DFT results

a cubic Ni (100) contact to tetragonal Cu2HgGeS4 (001) was studied in r²SCAN+rVV10 with HSE06 band edges (remark: this method failed a lab check: a barrier's change between two metals on one substrate), where its n-type barrier height equals 0.42 eV and its p-type barrier height equals 0.66 eV.

Within r²SCAN+rVV10, W3Te4Se2 (P-6m2, no. 187) is found to have an E_above_hull of 62 meV per atom, a crystal binding energy relative to isolated atoms of 4.73 eV/atom, a mass per unit volume of 9.12 g cm⁻³ and an energy of formation including the spin-orbit interaction of -0.190 eV/atom.

Within r²SCAN+U, A-phase VO2 (P4/ncc, no. 130) is found to have a normalized volume derivative of the magnetic moment, (V/M)(dM/dV) of 0.26 and a hydrostatic bulk modulus of 157 GPa. Measurements on VO2 (monoclinic M1, P21/c) find a bulk modulus of 194 GPa (single crystal, 300 K, single-crystal XRD equation of state).

layered double perovskite La2CuSnO6 was studied in DFT (r2SCAN), where its electron effective mass equals 2.50 m₀.

Ba4GeBr4 (C2/m, no. 12) was studied in r²SCAN+rVV10, where its E_above_hull equals 11 meV per atom, its crystal binding energy relative to isolated atoms equals 4.02 eV/atom and its mass per unit volume equals 4.57 g cm⁻³.

CaCu2In5 (Immm) was studied in DFT (r2SCAN), where its (ρλ)_max (worst transport axis) equals 23.3 ×10⁻¹⁶ Ω m².

Within r²SCAN+U, Ag2CuO4 (P-1, no. 2) is found to have a cell volume per atom of 13.2 Å³ per atom.

Within DFT (r2SCAN), Ti3GaO (Cmcm) is found to have a plasma frequency ωp of 3.21 eV, a r.m.s. Fermi speed of 2.82 ×10⁵ m/s, a resistivity–mean free path product (ρλ) of 14.4 ×10⁻¹⁶ Ω m², a minimum unscreened plasma frequency of 1.93 eV, a maximum plasma frequency of 4.59 eV and a resistivity × MFP along the best axis of 7.33 ×10⁻¹⁶ Ω m².

ZrNbZn17 (R3m) was studied in DFT (r2SCAN), where its net magnetic moment μ equals 0.00 μB per atom.

Within DFT (r2SCAN), Cu4AuAl (C2/m, no. 12) is found to have a 11 component of the elastic stiffness tensor in Voigt notation of 207 GPa, a 12 component of the elastic stiffness tensor in Voigt notation of 144 GPa, a 13 component of the elastic stiffness tensor in Voigt notation of 116 GPa, a 22 component of the elastic stiffness tensor in Voigt notation of 175 GPa, a 23 component of the elastic stiffness tensor in Voigt notation of 139 GPa and a 33 component of the elastic stiffness tensor in Voigt notation of 210 GPa.

SrB2S4 (Cccm, no. 66) (absolute temperature 300 K) was studied in DFT (r2SCAN), where its lattice contribution to the thermal conductivity parallel to a equals 18 W/mK, its κL along b equals 4.1 W/mK and its LTC along the c-axis equals 3.9 W/mK.

C8H8HgN4S2 (Fdd2) was studied in r²SCAN+rVV10, where its me* (DOS) equals 5.7 m₀, its effective DOS Nc (T = 300 K) equals 3.4e+20 per cm³, its energy difference between the first and second conduction bands equals 0.00 eV, its effective mass of holes equals 1.6 m₀, its density-of-states mass md* for holes equals 3.9 m₀ and its effective density of states for holes at T = 300 K equals 1.9e+20 per cm³.

Within HSE06 on a learned potential's paths, calcium diffusion via vacancies in rocksalt CaSe (Fm-3m, no. 225) (ion charge: 2, path: the easiest) is found to have an Em of 1.74 eV.

MoMnRuIr5 (Amm2, no. 38) (double counting: fixed, bands: r2scan, kelvin: 600) was studied in r²SCAN+DMFT at 600 K with a fixed double counting, where its magnetic-ion PDOS normalized to the total DOS at the poorer DMFT gap edge (0 when the gap is absent or determined by a wide band) equals 0.00 %.

YIn2AlN4 (Cmmm, no. 65) was studied in SevenNet-0 (machine-learned potential), where its cell volume per atom equals 12.3 Å³ per atom.

Fr2KPdF6 (I4/mmm, no. 139) was studied in r²SCAN shifted to the HSE06 gap, where its refractive index n (λ → ∞) equals 1.61, its optical dielectric constant equals 2.60, its 589 nm refractive index equals 1.63, its double refraction at long wavelengths equals 0.015, its birefringence (λ = 589 nm) equals 0.010 and its Abbe coefficient equals 40.

Sr4GeTeBr2 (P2/m, no. 10) was studied in r²SCAN+rVV10 shifted to the HSE06 gap, where its refractive index n (λ → ∞) equals 2.74, its optical dielectric constant equals 7.50, its 589 nm refractive index equals 2.51, its double refraction at long wavelengths equals 0.245, its birefringence (λ = 589 nm) equals 0.304 and its direct absorption edge (α = 1 μm⁻¹) equals 0.57 eV.

Mn3Fe2Co2 (R3m, no. 160) ((0001) in-plane biaxial strain of +0.5%) was studied in DFT (r2SCAN), where its length of lattice vector a equals 2.437 Å, its lattice constant c equals 41.68 Å, its mass per unit volume equals 9.163 g cm⁻³, its average distance from each atom to its closest neighbor equals 2.400 Å, its minimum first-shell distance around Fe equals 2.377 Å and its maximum distance from Fe to its first-shell neighbors equals 2.482 Å.

Within DFT (r2SCAN), a random alloy of Mg0.375Zn0.625SiP2 (I-42d) is found to have a ΔHf of -0.44 eV/atom.

An aluminum-on-silicon substitution adjacent to a phosphorus-on-silicon substitution (Al_{Si}–P_{Si}) in zircon-type HfSiO4 was studied in DFT (r2SCAN) (remark: Al_Si–P_Si(-2) has rearranged away from the named sites), where its association energy for Al_{Si} (q = -1) + P_{Si} (q = -1) -> (Al_{Si}–P_{Si}) (q = -2) (energy released on pairing) equals -0.17 eV.

stillwellite-type BaBAsO5 was studied in DFT (r2SCAN), where its principal component of the electric field gradient at the barium site equals -11.6 ×10²¹ V/m², its ηQ(Ba) equals 0.29, its magnitude of CQ(Ba) equals 66.2 MHz, its highest Ba NQR frequency equals 33.5 MHz, its principal component of the electric field gradient at the boron site equals -0.76 ×10²¹ V/m² and its ηQ(B) equals 0.84.

Tl3Cd2NpSe6 (C2/m) was studied in r²SCAN+rVV10, where its n(Np 5f) per atom summed over filled states equals 4.0 and its n(Se 4p) per atom summed over filled states equals 4.6.

Ba3CeSn2O9 (P-3m1, no. 164) was studied in r²SCAN shifted to the HSE06 gap, where its refractive index n (λ → ∞) equals 2.00, its optical dielectric constant equals 4.00, its 589 nm refractive index equals 2.04, its double refraction at long wavelengths equals 0.004, its birefringence (λ = 589 nm) equals 0.004 and its Abbe coefficient equals 31.

Within strained cells' levels (r²SCAN, without spin-orbit coupling), Ga2Se5 (Pnn2, no. 34) (temperature: 900, bands: hse06, carriers: holes, doping: 19) is found to have a hole deformation potential of 0.7 eV.